DFT results

Compound & Symmetry & System & Theory & Calculated band gap [eV] & experiment \\
\hline
ZrSn2S4Se2 & Cm & - & r2SCAN50 & 3.35 & - \\
Fe$_{8}$SnZr$_{3}$ & R3m & - & HSE06 & 0.00 & - \\
Pd5ZnSb & P4/mmm & - & r2SCAN & 0.00 & - \\
CTa$_{2}$Zn & P6$_{3}$/mmc & - & r2SCAN & 0.00 & - \\
BaPtTeS6 & P-31c & - & PBEsol & 0.60 & - \\
Pb3SnSe4 & P4/mmm & (110) surface, 12.1 Å film & PBEsol & 0.65 & - \\
RbGeCl$_{3}$ (rubidium germanium trichloride) & R$\bar{3}$ & - & M05 & 5.67 & RbGeCl3 (P21/m): optical gap 3.9 eV (powder, UV-visible absorption edge) \\
YInSe3 & Cm & - & r2SCAN+D3(BJ)-ATM & 1.02 & - \\
Ba4TiNb3O12 & Im-3m & - & HSE06 & 0.00 & - \\
AgAl$_{4}$Co$_{3}$ & P3m1 & at the lattice parameters of Co$_{3}$CuAl$_{4}$ & HSE06 & 0.00 & - \\
La$_{3}$Tl$_{2}$ & Immm & - & HSE06 & 0.00 & - \\
CoSi$_{2}$Zr$_{2}$ & C2/m & - & r2SCAN & 0.00 & - \\